Calculated properties

We ran r2SCAN+rVV10 shifted to the HSE06 gap on La7TcCl12 (R-3) and found that its electronic permittivity is 22.0, its direct absorption at 589 nm is 8.2 per μm and its efficiency of an ideal solar cell 0.5 μm thick by direct absorption is 1.1 %.

We ran PBEsol on trigonal BaSr$_{2}$Sb$_{2}$ (barium strontium antimonide) (P$\bar{3}$m1, no. 164) (remark: doubtful: it relaxed to a cell whose proportions differ from the given one's by over 8%) and found that its mean electronic relative permittivity is 9.998 and its long-wavelength refractive index (mean over directions) is 3.162.

When orthorhombic intermetallic In$_{3}$Ga$_{4}$Sn (Pmmn, no. 59) is calculated with r2SCAN, the states at Fermi level with spin-orbit coupling is 0.44 per eV per atom.

When amorphous BaTiO3 on InP is calculated with r2SCAN (remark: a learned potential made the glass; this method failed its lab check), the insulator density is 4.274 g/cm³ and the insulator's optical permittivity is 3.422.

We ran r2SCAN+U on monoclinic Na$_{2}$CrH$_{2}$F$_{8}$ (C2/m, no. 12) and found that its isochoric specific heat at 298 K is 0.965 J/(g K).

We ran r2SCAN on rhombohedral MgIn(BO$_{3}$)$_{2}$ (R$\bar{3}$, no. 148) and found that its mean field temperature is 157 K, its Curie Weiss temperature is 157 K and its magnon bandwidth is 727 meV.

We ran r2SCAN on cubic intermetallic CaCu$_{4}$Ag (F$\bar{4}$3m, no. 216) and found that its states at the Fermi level is 0.45 per eV per atom.

Measurements on Ca2FeMoO6 (P21/c) find a saturation moment per atom of 0.36 μB (B-site ordered monoclinic double perovskite, ceramic, 5 K, SQUID magnetometry). We ran r2SCAN on double perovskite Ca2FeMoO6 and found that its net magnetic moment is 0.40 μB/atom.